Calculated properties

When spinel zinc chromite is calculated with PBEsol, at 300 K with vibrations, the volume at 300 K with vibrations by PBEsol is 10.17 Å³ per atom. Measurements on it find a volume of 10.32 Å³/atom (298 K, diffraction).